1. TiAl3-type Ga3Ta: DFT (r2SCAN) V/N 15.6 Å^3/atom; vs measured: volume 16.05 Å³/atom (diffraction)
2. orthorhombic ReNb (space group No. 67): MACE-MPA-0 (machine-learned potential) V/N 16.3 Å^3/atom
3. WC-type ZrS: GFN1-xTB (tight binding) V/N 19.9 Å^3/atom; vs measured: ZrS (P4/nmm): volume 19.88 Å³/atom (diffraction)
4. Na4Ti3OsO12 (space group Pc), no spin: DFT (r2SCAN) V/N 10.9 Å^3/atom
5. tetragonal VSi3 (space group No. 139): DFT (LDA) V/N 12.6 Å^3/atom
6. antifluorite Na2Se (space group Fm-3m): DFT-PBEsol V/N 26.0 Å^3/atom; vs measured: volume 26.31 Å³/atom (diffraction)
7. rhombohedral Zn2Be3Co (space group No. 166): DFT (r2SCAN) V/N 10.0 Å^3/atom
8. MgGeN2 (space group P3m1): DFT-PBEsol V/N 12.0 Å^3/atom
9. GaAl6 (space group R-3m): DFT (r2SCAN) V/N 16.0 Å^3/atom
10. face-centered cubic Pd, pressurized to 5 GPa: DFT-PBE V/N 15.0 Å^3/atom; vs measured: Pd (Fm-3m) at ambient pressure: volume 14.71 Å³/atom (diffraction)
11. rutile-type RuO2: SevenNet-0 (machine-learned potential) V/N 10.8 Å^3/atom; vs measured: volume 10.46 Å³/atom (diffraction)
12. tetragonal Ga5CuTe8 (space group No. 111): r2SCAN+rVV10 V/N 29.7 Å^3/atom
13. rock-salt ZrN (space group Fm-3m): r2SCAN+rVV10 V/N 12.0 Å^3/atom; vs measured: volume 11.99 Å³/atom (diffraction)
14. hexagonal Li3Sb (space group No. 194): BLYP+D3(BJ) V/N 17.2 Å^3/atom; vs measured: volume 19.88 Å³/atom (diffraction)
15. monoclinic Ga2TeSe2 (space group No. 9): r2SCAN+rVV10 V/N 26.5 Å^3/atom; vs measured: Ga2TeSe2 (I41md): volume 28.26 Å³/atom (diffraction)
16. tetragonal SnMn2V5 (space group No. 139): DFT (r2SCAN) V/N 15.0 Å^3/atom